Computed values

With Boltzmann equation in PET-MAD, on a structure that the potential relaxed and DFT didn't, we obtain for orthorhombic Be10Si3O16 in #31 (temperature: 300) a relative weight of the Wigner coherence term in κ_lat at room temperature (BTE with an ML interatomic potential) of 1.19 %, a four-phonon scattering fraction for heat-carrying phonons at room temperature (BTE, MLIP) of 1.6 %, a mean free path above which phonons carry half of the heat at room temperature (Boltzmann transport, machine-learned potential) of 164.1 nm, a κph(300 K) along a from Boltzmann transport with a machine-learned force field of 61.11 W/(m K), a κ_lat along the b axis at room temperature from the phonon Boltzmann equation with a machine-learned potential of 60.44 W/(m K) and a c-axis phonon thermal conductivity κph at room temperature (Boltzmann transport equation, MLFF) of 96.08 W/(m K).
With Boltzmann equation in PET-MAD, on a structure that the potential relaxed and DFT didn't, we obtain for orthorhombic CsBeP in #62 (temperature: 300) a relative weight of the Wigner coherence term in κ_lat at room temperature (BTE with an ML interatomic potential) of 2.00 %, a four-phonon scattering fraction for heat-carrying phonons at room temperature (BTE, MLIP) of 16.0 %, a mean free path above which phonons carry half of the heat at room temperature (Boltzmann transport, machine-learned potential) of 9.4 nm, a κph(300 K) along a from Boltzmann transport with a machine-learned force field of 0.65 W/(m K), a κ_lat along the b axis at room temperature from the phonon Boltzmann equation with a machine-learned potential of 10.02 W/(m K) and a c-axis phonon thermal conductivity κph at room temperature (Boltzmann transport equation, MLFF) of 0.68 W/(m K).
With Boltzmann equation in PET-MAD, on a structure that the potential relaxed and DFT didn't, we obtain for tetragonal CuCd2GaS4 in #121 (temperature: 300) a relative weight of the Wigner coherence term in κ_lat at room temperature (BTE with an ML interatomic potential) of 2.56 %, a four-phonon scattering fraction for heat-carrying phonons at room temperature (BTE, MLIP) of 19.2 %, a mean free path above which phonons carry half of the heat at room temperature (Boltzmann transport, machine-learned potential) of 94.3 nm, a κph(300 K) along a from Boltzmann transport with a machine-learned force field of 4.79 W/(m K), a κ_lat along the b axis at room temperature from the phonon Boltzmann equation with a machine-learned potential of 4.79 W/(m K) and a c-axis phonon thermal conductivity κph at room temperature (Boltzmann transport equation, MLFF) of 4.85 W/(m K).
Calculations on orthorhombic LaCuO3 in #62 (temperature: 300) with Boltzmann equation in PET-MAD, on a structure that the potential relaxed and DFT didn't yield a relative weight of the Wigner coherence term in κ_lat at room temperature (BTE with an ML interatomic potential) of 4.68 %, a four-phonon scattering fraction for heat-carrying phonons at room temperature (BTE, MLIP) of 4.9 %, a mean free path above which phonons carry half of the heat at room temperature (Boltzmann transport, machine-learned potential) of 22.6 nm, a κph(300 K) along a from Boltzmann transport with a machine-learned force field of 4.87 W/(m K), a κ_lat along the b axis at room temperature from the phonon Boltzmann equation with a machine-learned potential of 8.31 W/(m K) and a c-axis phonon thermal conductivity κph at room temperature (Boltzmann transport equation, MLFF) of 5.04 W/(m K).
With Boltzmann equation in PET-MAD, on a structure that the potential relaxed and DFT didn't, we obtain for tetragonal ordered Mg0.25Zn0.75O in #115 (temperature: 300, grain: 20) a relative weight of the Wigner coherence term in κ_lat at room temperature (BTE with an ML interatomic potential) of 0.57 %, a four-phonon scattering fraction for heat-carrying phonons at room temperature (BTE, MLIP) of 8.8 %, a mean free path above which phonons carry half of the heat at room temperature (Boltzmann transport, machine-learned potential) of 109.1 nm, a κph(300 K) along a from Boltzmann transport with a machine-learned force field of 37.45 W/(m K), a κ_lat along the b axis at room temperature from the phonon Boltzmann equation with a machine-learned potential of 37.45 W/(m K) and a c-axis phonon thermal conductivity κph at room temperature (Boltzmann transport equation, MLFF) of 30.73 W/(m K).
With Boltzmann equation in PET-MAD, on a structure that the potential relaxed and DFT didn't, we obtain for δ-AlO(OH) in #31 (temperature: 300, grain: 20) a relative weight of the Wigner coherence term in κ_lat at room temperature (BTE with an ML interatomic potential) of 1.25 %, a four-phonon scattering fraction for heat-carrying phonons at room temperature (BTE, MLIP) of 4.6 %, a mean free path above which phonons carry half of the heat at room temperature (Boltzmann transport, machine-learned potential) of 21.5 nm, a κph(300 K) along a from Boltzmann transport with a machine-learned force field of 34.19 W/(m K), a κ_lat along the b axis at room temperature from the phonon Boltzmann equation with a machine-learned potential of 20.80 W/(m K) and a c-axis phonon thermal conductivity κph at room temperature (Boltzmann transport equation, MLFF) of 23.19 W/(m K). Measurements on it find a thermal conductivity of 10.9 W/(m K) (polycrystal, 295 K, time-domain thermoreflectance).
With Boltzmann equation in PET-MAD, on a structure that the potential relaxed and DFT didn't, we obtain for tetragonal ZnTiN2 in #115 (temperature: 300, grain: 20) a relative weight of the Wigner coherence term in κ_lat at room temperature (BTE with an ML interatomic potential) of 0.36 %, a four-phonon scattering fraction for heat-carrying phonons at room temperature (BTE, MLIP) of 4.6 %, a mean free path above which phonons carry half of the heat at room temperature (Boltzmann transport, machine-learned potential) of 131.4 nm, a κph(300 K) along a from Boltzmann transport with a machine-learned force field of 47.71 W/(m K), a κ_lat along the b axis at room temperature from the phonon Boltzmann equation with a machine-learned potential of 47.71 W/(m K) and a c-axis phonon thermal conductivity κph at room temperature (Boltzmann transport equation, MLFF) of 33.38 W/(m K).
Calculations on orthorhombic ZnPt3O6 in #65 (temperature: 300) with Boltzmann equation in PET-MAD, on a structure that the potential relaxed and DFT didn't yield a relative weight of the Wigner coherence term in κ_lat at room temperature (BTE with an ML interatomic potential) of 1.00 %, a four-phonon scattering fraction for heat-carrying phonons at room temperature (BTE, MLIP) of 9.0 %, a mean free path above which phonons carry half of the heat at room temperature (Boltzmann transport, machine-learned potential) of 100.8 nm, a κph(300 K) along a from Boltzmann transport with a machine-learned force field of 21.91 W/(m K), a κ_lat along the b axis at room temperature from the phonon Boltzmann equation with a machine-learned potential of 16.43 W/(m K) and a c-axis phonon thermal conductivity κph at room temperature (Boltzmann transport equation, MLFF) of 32.06 W/(m K).
Calculations on CaPo in Fm-3m (temperature: 300) with Boltzmann equation in PET-MAD, on a structure that the potential relaxed and DFT didn't yield a relative weight of the Wigner coherence term in κ_lat at room temperature (BTE with an ML interatomic potential) of 1.00 %, a four-phonon scattering fraction for heat-carrying phonons at room temperature (BTE, MLIP) of 13.0 %, a mean free path above which phonons carry half of the heat at room temperature (Boltzmann transport, machine-learned potential) of 56.8 nm, a κph(300 K) along a from Boltzmann transport with a machine-learned force field of 6.16 W/(m K), a κ_lat along the b axis at room temperature from the phonon Boltzmann equation with a machine-learned potential of 6.16 W/(m K) and a c-axis phonon thermal conductivity κph at room temperature (Boltzmann transport equation, MLFF) of 6.16 W/(m K).